{"formula": "Ga2AlP2Sb", "sg": "I-4m2", "xc": "DFT (PBEsol)", "elastic stiffness coefficient c13 [GPa]": 52.60, "elastic stiffness coefficient c33 [GPa]": 107.2, "elastic stiffness coefficient c44 [GPa]": 50.18, "Poisson's ratio (Hill)": 0.261, "empirically predicted hardness HV [GPa]": 6.189, "longitudinal sound velocity vl (polycrystalline) [km s⁻¹]": 5.460}
{"formula": "ordered AlP0.5As0.5", "sg": "I-42d, No. 122", "xc": "DFT (LDA)", "elastic stiffness coefficient c13 [GPa]": 62.83, "elastic stiffness coefficient c33 [GPa]": 122.5, "elastic stiffness coefficient c44 [GPa]": 57.70, "Poisson's ratio (Hill)": 0.273, "empirically predicted hardness HV [GPa]": 6.688, "longitudinal sound velocity vl (polycrystalline) [km s⁻¹]": 6.723}
{"formula": "GaAl3Sb4", "sg": "P-4m2", "xc": "DFT (PBEsol)", "elastic stiffness coefficient c13 [GPa]": 39.80, "elastic stiffness coefficient c33 [GPa]": 80.36, "elastic stiffness coefficient c44 [GPa]": 37.25, "Poisson's ratio (Hill)": 0.268, "empirically predicted hardness HV [GPa]": 4.443, "longitudinal sound velocity vl (polycrystalline) [km s⁻¹]": 4.519}
{"formula": "berndtite (tin disulfide)", "sg": "P-3m1, No. 164", "case": "(0001) plane strained biaxially by +1%", "xc": "PBE+D3(BJ)", "elastic stiffness coefficient c13 [GPa]": 14.75, "elastic stiffness coefficient c33 [GPa]": 30.26, "elastic stiffness coefficient c44 [GPa]": 12.39, "energy relative to the unstrained structure [meV/atom]": 1.833, "Poisson's ratio (Hill)": 0.230, "observed": "unstrained SnS2 (2H (also labelled 1T), trigonal berndtite, P-3m1): C33 39 GPa (single crystal, 295 K, rho*v_L^2 from time-domain Brillouin scattering velocity)"}
{"formula": "VTiC", "sg": "R3m, No. 160", "xc": "DFT (PBEsol)", "elastic stiffness coefficient c13 [GPa]": 122.2, "elastic stiffness coefficient c33 [GPa]": 260.6, "elastic stiffness coefficient c44 [GPa]": 20.12, "isotropically averaged Drude plasma energy [eV]": 4.298, "in-plane Drude plasma frequency [eV]": 4.155, "intraband plasma frequency ωp (E ∥ c) [eV]": 4.570}
{"formula": "zincite (zinc oxide)", "case": "(0001) plane strained biaxially by -0.75%", "xc": "DFT (PBEsol)", "elastic stiffness coefficient c13 [GPa]": 116.5, "elastic stiffness coefficient c33 [GPa]": 230.8, "elastic stiffness coefficient c44 [GPa]": 33.78, "energy relative to the unstrained structure [meV/atom]": 1.251, "half-trace of the in-plane stress tensor (compression negative) [GPa]": -1.575, "Poisson's ratio (Hill)": 0.382, "observed": "ZnO (P63mc): C44 42.5 GPa (at room temperature, on a single crystal); unstrained ZnO (P63mc): C13 104.6 GPa (single crystal), C33 210.9 GPa (single crystal, 300 K); unstrained ZnO (wurtzite, P63mc): Poisson's ratio 0.35 (Voigt average from measured single-crystal stiffnesses)"}
{"formula": "AgNO3", "sg": "R-3c", "xc": "DFT (PBEsol)", "elastic stiffness coefficient c13 [GPa]": 39.33, "elastic stiffness coefficient c33 [GPa]": 44.64, "elastic stiffness coefficient c44 [GPa]": 11.21, "Poisson's ratio (Hill)": 0.401, "longitudinal sound velocity vl (polycrystalline) [km s⁻¹]": 3.672, "speed of sound (shear waves, polycrystal) [km s⁻¹]": 1.496}
{"formula": "NbCu2Ir", "sg": "P4/mmm, No. 123", "xc": "DFT (PBEsol)", "elastic stiffness coefficient c13 [GPa]": 182.5, "elastic stiffness coefficient c33 [GPa]": 226.2, "elastic stiffness coefficient c44 [GPa]": 81.06, "isotropically averaged Drude plasma energy [eV]": 5.497, "in-plane Drude plasma frequency [eV]": 6.172, "intraband plasma frequency ωp (E ∥ c) [eV]": 3.803}
{"formula": "AlB2-type TaB2", "sg": "P6/mmm", "xc": "DFT (PBEsol)", "elastic stiffness coefficient c13 [GPa]": 212.2, "elastic stiffness coefficient c33 [GPa]": 479.3, "elastic stiffness coefficient c44 [GPa]": 235.1, "isotropically averaged Drude plasma energy [eV]": 9.228, "in-plane Drude plasma frequency [eV]": 9.114, "intraband plasma frequency ωp (E ∥ c) [eV]": 9.450}
{"formula": "lead metatantalate", "sg": "P-31m, No. 162", "xc": "DFT (LDA)", "elastic stiffness coefficient c13 [GPa]": 67.14, "elastic stiffness coefficient c33 [GPa]": 105.2, "elastic stiffness coefficient c44 [GPa]": 44.42, "Poisson's ratio (Hill)": 0.312, "longitudinal sound velocity vl (polycrystalline) [km s⁻¹]": 4.492, "speed of sound (shear waves, polycrystal) [km s⁻¹]": 2.350}
{"formula": "MgCu2", "sg": "P6/mmm, No. 191", "xc": "DFT (r2SCAN)", "elastic stiffness coefficient c13 [GPa]": 52.17, "elastic stiffness coefficient c33 [GPa]": 121.0, "elastic stiffness coefficient c44 [GPa]": 31.45, "isotropically averaged Drude plasma energy [eV]": 8.736, "in-plane Drude plasma frequency [eV]": 8.799, "intraband plasma frequency ωp (E ∥ c) [eV]": 8.608}
{"formula": "ZnGeN2", "sg": "R-3m", "xc": "DFT (PBEsol)", "elastic stiffness coefficient c13 [GPa]": 95.11, "elastic stiffness coefficient c33 [GPa]": 422.4, "elastic stiffness coefficient c44 [GPa]": 54.60, "Poisson's ratio (Hill)": 0.297, "longitudinal sound velocity vl (polycrystalline) [km s⁻¹]": 6.958, "speed of sound (shear waves, polycrystal) [km s⁻¹]": 3.739}